The electron affinity of strontium is 5.0 kJ/mol. For molybdenum, the electron affinity is 72 kJ/mol.